Calculated properties

Crystal & Symmetry & System & Theory & Remark & Result & measured \\
\hline
Nb$_{3}$Se$_{3}$S & P6$_{3}$/m & - & r²SCAN & metallic, and in good metals electrons carry most of the heat & bulk over shear modulus 1.68; longitudinal sound speed 4.97 km/s; transverse sound speed 2.87 km/s; mean sound speed 3.18 km/s; Debye temperature 344 K; minimum lattice thermal conductivity 0.78 W/(m K) & - \\
α-La$_{2}$W$_{2}$O$_{9}$ & - & (010) surface, W termination above 2 O, from the bulk band edges & HSE06 & - & surface electron affinity 3.80 eV & - \\
CaF2 & Fm-3m & La on Ca's site next to Y on Ca's site & PBE0 & - & transition level above valence band (+2/+1) 8.35 eV & - \\
SrV$_{2}$(P$_{2}$O$_{7}$)$_{2}$ & P$\bar{1}$ & - & r2SCAN+U & - & elastic constant (C11) 152 GPa; elastic constant (C12) 50.5 GPa; elastic constant (C13) 47.5 GPa; elastic constant (C22) 187 GPa; elastic constant (C23) 52.1 GPa; elastic constant (C33) 115 GPa & - \\
Cu$_{2}$InGe & P2$_{1}$/m & - & r²SCAN & - & electrons per atom (filled shells, Cu 3d) 9.7; band centre from the Fermi level (filled shells, Cu 3d) -3.55 eV; electrons per atom (filled shells, In 5s) 1.3; band centre from the Fermi level (filled shells, In 5s) -5.34 eV; electrons per atom (filled shells, In 5p) 2.1; band centre from the Fermi level (filled shells, In 5p) -3.54 eV & - \\
Fe2N & P-31m & - & PET-OMat-S (machine-learned potential) & - & volume 9.3 Å³/atom & volume = 9.75 Å³/atom (diffraction) \\
Rh$_{5}$CoAl$_{6}$ & Cmmm & - & HSE06 & - & density of states within about 0.4 eV of the Fermi level 0.218 states/eV per atom & - \\
In$_{2}$GaAlP$_{4}$ & P$\bar{4}$m2 & - & PET-OMat-S+D3(BJ) (machine-learned potential) & - & formation energy -0.33 eV/atom & - \\
film of Cu(111) on Mg$_{4}$Ta$_{2}$O$_{9}$(0001) & - & - & r2SCAN+rVV10 & this method failed a lab check: work of separation & work of separation 0.776 J/m² & - \\
TlGeBr$_{2}$Cl & Cm & - & r2SCAN+rVV10 & - & quadrupole coupling size (Cl) 25.1 MHz; highest NQR line (Cl) 12.6 MHz & - \\
Cs$_{2}$Li$_{2}$SnCl$_{6}$ & C2/m & - & r2SCAN+rVV10 & - & electron density of states mass 1.6 m_e; effective density of conduction states at 300 K 5.3e+19 per cm³; distance to the next conduction band 0.28 eV; hole mass 1.9 m_e; hole density of states mass 3.6 m_e; effective density of valence states at 300 K 1.7e+20 per cm³ & - \\
Cs$_{2}$AlF$_{6}$ & Fm$\bar{3}$m & - & HSE06 & - & sizes of the largest moments within atomic spheres (F) 0.16 μB & - \\
Sr$_{2}$Cu$_{3}$Ge & Fmmm & - & r²SCAN & - & plasma frequency 3.31 eV; rms Fermi velocity 4.65 ×10⁵ m/s; resistivity times mean free path 24.0 ×10⁻¹⁶ Ω m²; lowest plasma frequency 1.11 eV; highest plasma frequency 4.11 eV; resistivity times mean free path along best axis 15.4 ×10⁻¹⁶ Ω m² & - \\
NiPd$_{2}$Sb$_{4}$ & C2/m & - & r²SCAN & - & reflectance (450 nm) 63 %; reflectance (550 nm) 66 %; reflectance (633 nm) 65 %; reflectance (650 nm) 65 % & - \\
Mg3Te2Se & Cc & - & r2SCAN+rVV10 & - & vibrational free energy (50 K) 31 meV/atom; vibrational free energy (100 K) 25 meV/atom; vibrational free energy (200 K) 4 meV/atom; vibrational free energy (298 K) -28 meV/atom; vibrational free energy (600 K) -170 meV/atom; vibrational free energy (1000 K) -416 meV/atom & - \\
LaPd$_{2}$ & Cmcm & - & r²SCAN & - & states at the Fermi level per eV per atom of its element (La 5d) 0.61; states at the Fermi level per eV per atom of its element (La 4f) 0.050; states at the Fermi level per eV per atom of its element (Pd 4d) 0.12 & - \\
SnPt$_{4}$S$_{3}$Se$_{7}$ & P3m1 & (0001) plane strained biaxially by -2.25%, remaining dimensions unchanged & rev-vdW-DF2 & - & density of states within about 0.4 eV of the Fermi level 0.245 states/eV per atom; energy relative to the unstrained cell 15.08 meV/atom; mean in-plane stress, positive in tension -5.303 GPa & - \\
Im-3m Na(100) on Pm-3m TmMg(100) & - & - & r2SCAN+rVV10 & - & work of separation 0.865 J/m²; shortest distance across 3.56 Å; contact potential -0.481 eV & - \\
MgTi2C & R-3m & N substituting for C, 1 in 7 & r²SCAN & - & substitution energy -1.86 eV & - \\
ordered HgTe$_{0.5}$Se$_{0.5}$ & P$\bar{4}$m2 & - & r2SCAN+rVV10 & - & density 7.93 g/cm³ & - \\
TlScTe2 & R-3m & - & r2SCAN+rVV10 & - & nearest neighbours (Sc–Te) 2.94 Å; nearest neighbours (Tl–Te) 3.41 Å & - \\
Fr2ZnFe(CN)6 & Fm-3m & - & r²SCAN & - & energy above hull 0.0 meV/atom; density 4.31 g/cm³; formation energy with spin-orbit coupling -0.210 eV/atom & - \\
Ni$_{2}$AuIn & P4/mmm & - & r²SCAN & - & states at Fermi level with spin-orbit coupling 0.25 per eV per atom & - \\
Zr$_{3}$O$_{2}$ & Amm2 & - & PBEsol & - & magnetic moment 0.00 μB/atom & - \\
Ni$_{4}$Zn$_{3}$Ge & I4/mmm & (100) surface, 7.7 Å slab & PBEsol & - & density of states within about 0.2 eV of the Fermi level 0.527 states/eV per atom & - \\
Ag$_{7}$Au$_{3}$Sn & P3m1 & - & r²SCAN & - & reflectance (450 nm) 60 %; reflectance (550 nm) 78 %; reflectance (633 nm) 81 %; reflectance (650 nm) 82 % & - \\
monoclinic HfO2 & P21/c & N on O's site next to N on O's site & HSE06 & N_O–N_O(+6) may not be converged & binding energy (positive if they attract) (N_O(+2) + N_O(+4) → N_O–N_O(+6)) 1.48 eV & - \\
ilmenite LiNbO$_{3}$ & - & Ti$_{Nb}$ defect & r2SCAN with HSE06 band edges & - & unpaired electrons (charge +2) 1; unpaired electrons (charge +1) 0.00; unpaired electrons (charge -1) 0.00 & - \\
CuHg$_{2}$InS$_{4}$ & Pmn2$_{1}$ & - & HSE06 & - & theoretical band gap 0.73 eV & - \\
CaCrRhP2 & I-4m2 & - & r²SCAN & - & elastic constant (C11) 227 GPa; elastic constant (C12) 60.5 GPa; elastic constant (C13) 65.9 GPa; elastic constant (C33) 170 GPa; elastic constant (C44) 79.8 GPa; elastic constant (C66) 83.1 GPa & - \\
NpCl$_{3}$ & P6$_{3}$/m & (0001) surface, 6.3 Å slab & HSE06 & - & magnetic moment 1.00 μB/atom & - \\
Y$_{4}$Zr$_{3}$O$_{12}$ & P$\bar{1}$ & H$_{i}$ defect & DD-RSH-CAM & further charges may be stable & transition level above valence band (+1/-1) 4.59 eV; transition level below conduction band (+1/-1) 2.57 eV & - \\